We ran optB86b-vdW on Ge3 Ni3 Pt1 Si1 (Pm, #6) and found that its density of states N(E) averaged over approximately EF ± 0.2 eV is 0.334 states/eV per atom.
When body-centered cubic elemental silver is calculated with DFT-PBEsol (remark: doubtful), the density of states N(E) averaged over approximately EF ± 0.2 eV is 0.280 states/eV per atom.
When Ag1 Au1 Sn1 (R3m, #160) is calculated with DFT-PBE, the density of states N(E) averaged over approximately EF ± 0.2 eV is 0.325 states/eV per atom and the average electron speed at the Fermi level is 9.113 10⁵ m/s.
We ran DFT-PBEsol on boron phosphide (P6_3/mmc, #194) and found that its density of states N(E) averaged over approximately EF ± 0.2 eV is 0.262 states/eV per atom, its average electron speed at the Fermi level is 10.46 10⁵ m/s and its energy relative to wurtzite is 1105 meV atom⁻¹.
When Ag1 Ir1 Mo1 W1 (Pmm2, #25) is calculated with DFT-r2SCAN, the density of states N(E) averaged over approximately EF ± 0.2 eV is 0.652 states/eV per atom, the average electron speed at the Fermi level is 4.100 10⁵ m/s, the Hill shear modulus is 117.3 GPa, the E_Hill is 307.4 GPa, the free-carrier plasma energy averaged over all directions is 4.815 eV and the product of resistivity and electron mean free path, averaged over directions is 10.07 10⁻¹⁶ Ω m².
We ran RPBE on a (111)-oriented film of diberyllium boride (film thickness ~11 Å) and found that its density of states N(E) averaged over approximately EF ± 0.2 eV is 0.337 states/eV per atom.
We ran DFT-PBE on fluorite-type NbH2 (Fm-3m) and found that its density of states N(E) averaged over approximately EF ± 0.2 eV is 0.324 states/eV per atom and its average electron speed at the Fermi level is 5.525 10⁵ m/s.
When body-centered cubic cobalt is calculated with DFT-PBEsol, the density of states N(E) averaged over approximately EF ± 0.2 eV is 1.434 states/eV per atom, the average electron speed at the Fermi level is 3.261 10⁵ m/s, the spin polarisation in the vicinity of the Fermi level is -80.06 % and the maximum spin magnetic moment on a single atom is 1.675 μB. In the lab, Co (Im-3m) shows an ordered moment of 1.7 μB (film, for Co).
When Mg1 Sb2 Si1 (R3m, #160) is calculated with DFT-PBE, the density of states N(E) averaged over approximately EF ± 0.2 eV is 0.347 states/eV per atom and the average electron speed at the Fermi level is 3.416 10⁵ m/s.
When L10 PdCd is calculated with DFT (LDA), the density of states N(E) averaged over approximately EF ± 0.2 eV is 0.236 states/eV per atom and the average electron speed at the Fermi level is 10.84 10⁵ m/s.
We ran DFT-r2SCAN on lanthanum monoselenide (Fm-3m, #225) (using the LaS cell parameters) and found that its density of states N(E) averaged over approximately EF ± 0.2 eV is 0.525 states/eV per atom, its average electron speed at the Fermi level is 7.654 10⁵ m/s, its Hill shear modulus is 40.69 GPa, its E_Hill is 109.3 GPa, its C11 is 285.1 GPa and its C12 is 30.90 GPa.
When Hf2 Pd1 (I4/mmm, #139) ((001) biaxial strain, ε = -1%) is calculated with PBE+SOC, the density of states N(E) averaged over approximately EF ± 0.2 eV is 0.634 states/eV per atom and the average electron speed at the Fermi level is 4.496 10⁵ m/s.
When nickeline (nickel arsenide) ((0001) biaxial strain, ε = +1%) is calculated with DFT-r2SCAN, the density of states N(E) averaged over approximately EF ± 0.2 eV is 0.524 states/eV per atom, the strain energy per atom is 2.395 meV atom⁻¹ and the mean in-plane stress σ∥ (positive = tensile) is 2.622 GPa.
We ran DFT-PBE on WC-type NbN (P-6m2) (+2% biaxial strain in the (11-20) plane) and found that its density of states N(E) averaged over approximately EF ± 0.2 eV is 0.107 states/eV per atom, its strain energy per atom is 18.34 meV atom⁻¹ and its mean in-plane stress σ∥ (positive = tensile) is 13.05 GPa.
When TaWSi4 (Cmmm) is calculated with DFT-PBEsol, the density of states N(E) averaged over approximately EF ± 0.2 eV is 0.234 states/eV per atom, the free-carrier plasma energy averaged over all directions is 4.317 eV and the product of resistivity and electron mean free path, averaged over directions is 17.74 10⁻¹⁶ Ω m².
When Ge1 Hf2 (I4/mcm, #140) ((001) biaxial strain, ε = -1.2%) is calculated with DFT-PBE (remark: doubtful: the k-mesh, or the interpolation on it, may be too coarse), the density of states N(E) averaged over approximately EF ± 0.2 eV is 0.384 states/eV per atom.
We ran DFT-PBEsol on Ga3 Li1 (Pm-3m, #221) (using the ScGa3 cell parameters) and found that its density of states N(E) averaged over approximately EF ± 0.2 eV is 0.372 states/eV per atom and its average electron speed at the Fermi level is 11.86 10⁵ m/s.
We ran DFT-PBEsol on NiBe (Pm-3m) and found that its density of states N(E) averaged over approximately EF ± 0.2 eV is 0.483 states/eV per atom and its average electron speed at the Fermi level is 4.496 10⁵ m/s.
We ran DFT (LDA) on beta1-Cu3Al (Fm-3m, #225) and found that its density of states N(E) averaged over approximately EF ± 0.2 eV is 0.267 states/eV per atom and its average electron speed at the Fermi level is 11.79 10⁵ m/s.
We ran DFT-PBEsol on fcc iridium (Fm-3m, #225) (P = 7.5 GPa) and found that its density of states N(E) averaged over approximately EF ± 0.2 eV is 0.866 states/eV per atom, its average electron speed at the Fermi level is 8.235 10⁵ m/s, its free-carrier plasma energy averaged over all directions is 10.94 eV and its product of resistivity and electron mean free path, averaged over directions is 3.630 10⁻¹⁶ Ω m². Measurements on Ir (Fm-3m) find a product of resistivity and mean free path of 3.8 10⁻¹⁶ Ω m² (film, 295 K, by Fuchs' model, Fuchs-Sondheimer fit of resistivity against thickness).
When AlB2-type scandium diboride is calculated with r2SCAN+D3(BJ), the density of states N(E) averaged over approximately EF ± 0.2 eV is 0.278 states/eV per atom, the average electron speed at the Fermi level is 6.347 10⁵ m/s, the free-carrier plasma energy averaged over all directions is 5.612 eV, the intraband plasma frequency ωp (E ∥ ab) is 5.746 eV, the intraband plasma frequency ωp (E ∥ c) is 5.334 eV and the product of resistivity and electron mean free path, averaged over directions is 10.52 10⁻¹⁶ Ω m².
When Ge1 Ir3 Ni1 Si3 (Pm, #6) is calculated with DFT (LDA), the density of states N(E) averaged over approximately EF ± 0.2 eV is 0.262 states/eV per atom.
We ran DFT-PBEsol on LaYCu2Sb4 (P4mm) (+1.2% uniaxial strain along [100]) and found that its density of states N(E) averaged over approximately EF ± 0.2 eV is 0.321 states/eV per atom, its strain energy per atom is 0.996 meV atom⁻¹ and its uniaxial stress (+ tensile, − compressive) is 1.004 GPa.
We ran DFT-PBEsol on tetragonal lanthanum dicarbide and found that its density of states N(E) averaged over approximately EF ± 0.2 eV is 0.327 states/eV per atom, its average electron speed at the Fermi level is 7.478 10⁵ m/s, its Hill shear modulus is 36.11 GPa, its E_Hill is 96.89 GPa, its C11 is 142.6 GPa and its C12 is 93.29 GPa.